compound & space group & system & lab value & theory & remark & result \\
\hline
Ce₆PaO₁₂ (cerium protactinium oxide) & R3̄, no. 148 & - & - & r2SCAN+U & - & plasma energy ħω_p 0.20 eV; root-mean-square Fermi velocity 0.13 ×10⁵ m/s; resistivity–mean free path product (ρλ) 182 ×10⁻¹⁶ Ω m²; smallest principal plasma frequency 0.18 eV; highest plasma frequency ωp in any direction 0.23 eV; ρ × λ (best axis) 148 ×10⁻¹⁶ Ω m² \\
yttrium orthoaluminate & Imma, no. 74 & - & YAlO3 (Pnma): refractive index = 1.95, size of the birefringence = 0.017 (single crystal, at 589 nm); YAlO3 (orthorhombic distorted perovskite (Pbnm), Pnma): electronic permittivity = 3.7 (single crystal, along c, 300 K, spectroscopic ellipsometry) & r²SCAN & - & electronic dielectric constant 3.93; lattice contribution to the permittivity ε_latt 18.4; real part of the refractive index 1.98; birefringence δ 0.064; normal-incidence reflectance below the band gap 0.109; electronic dipole polarizability 5.97 Å³ per formula unit \\
Y₂NiGe₆ (yttrium nickel germanide) & Amm2, no. 38 & - & - & r²SCAN & - & elastic stiffness constant C11 158 GPa; elastic stiffness constant C12 47.2 GPa; elastic stiffness constant C13 46.2 GPa; elastic stiffness constant C22 174 GPa; elastic stiffness constant C23 50.7 GPa; elastic stiffness constant C33 196 GPa \\
Sr2B5O9(OH)·H2O & P1 & F on O's site, site 1a at 0.85 0.21 0.21 & - & HSE06 & - & ε(+1/-1) − Ev 3.90 eV; Ec − ε(+1/-1) 3.05 eV \\
P-3m1 Co2AlSi2(11-20) on P42/mnm MgF2(110) & - & - & - & r2SCAN+rVV10 & - & shortest interatomic distance across the interface 1.86 Å; interface dipole potential 0.71 eV \\
CaHg2CdF8 & I-4m2 & - & - & r²SCAN & - & ΔE_hull 2 meV/atom; E_coh 3.42 eV per atom; volumetric mass density 7.10 g/cm^3; formation energy E_f calculated with spin–orbit coupling (SOC) -2.478 eV per atom \\
FeTa₂S₆ (iron tantalum sulfide) & Cm, no. 8 & - & - & r2SCAN+rVV10 & - & hole effective mass along the a axis 1.8 m_e; hole effective mass along the b axis 2.4 m_e; mh* (⊥ ab plane) 17 m_e \\
MoIrCu2Al2 & Fmm2 & - & - & PET-OMat-S (machine-learned potential) & - & modulus of rigidity (Hill average) 34.45 GPa; aggregate Young's modulus Y (VRH) 96.70 GPa; VRH Poisson's ratio 0.403; longitudinal sound velocity vl (polycrystalline) 4.815 km s⁻¹; isotropic aggregate VS 1.937 km s⁻¹; elastic-constant Debye temperature TD 270.1 K \\
CsSbS₂ & R3m, no. 160 & - & - & PBEsol & - & lowest optical-branch frequency at the BZ center (negative for an imaginary mode) 35.72 cm^-1 \\
CsLiCeO3 & Cmcm & - & - & r²SCAN & - & ΔE_hull 0.0 meV/atom; E_coh 5.18 eV per atom; volumetric mass density 5.17 g/cm^3 \\
Zr10MoBi5 & I422 & - & - & r²SCAN & - & reflectance at 450 nm 46 %; reflectance at 550 nm 48 %; reflectance at 633 nm 51 %; reflectance at 650 nm 51 % \\
ZnMnIrO₆ (zinc manganese iridium oxide) & P3̄1c, no. 163 & - & - & r2SCAN+U & - & upper limit of the phonon spectrum 714 cm^-1; mean vibrational frequency 392 cm^-1; Debye temp. (from avg. phonon frequency) 753 K; maximum phonon gap 47 cm^-1; zero-point vibrational energy 73.0 meV/atom; specific heat capacity at constant volume cV (T = 298 K) 0.401 J/(g K) \\
Ta₂Pt₉Zn intermetallic & P4/mmm, no. 123 & - & - & r²SCAN & - & ρλ product along the least favorable axis 88.8 ×10⁻¹⁶ Ω m² \\
PrFe4P12 & Im-3 & - & - & OFR2 & 4f moments left out & spin moment per Fe atom 0.00 μ_B \\
Bi₂PdZrO₆ (bismuth palladium zirconium oxide) & C2, no. 5 & oxygen vacancy defect (Vac(O)), site 4c at 0.09 0.2 0.3 & - & r2SCAN with HSE06 band edges & further charges may be stable & zero-phonon transition energy for hole capture by the q = 0 defect 1.40 eV; lattice reorganization energy λ (h⁺ capture, initial q = 0) 0.89 eV; mean phonon energy Eph for capture of a hole by the 0 charge state 22 meV; Huang–Rhys factor S (lower bound, hole capture, q = 0) 40.0; classical activation energy for non-radiative capture of a hole by the defect with charge 0 0.08 eV \\
Li₄BaCu₃F₁₂ (lithium barium copper fluoride) & Im3̄, no. 204 & - & - & r²SCAN & - & shear modulus μ 40.8 GPa; Young's modulus E 102 GPa; Poisson's ratio 0.25; volumetric mass density 4.54 g/cm^3; bulk modulus of elasticity 69.6 GPa; AU 0.08 \\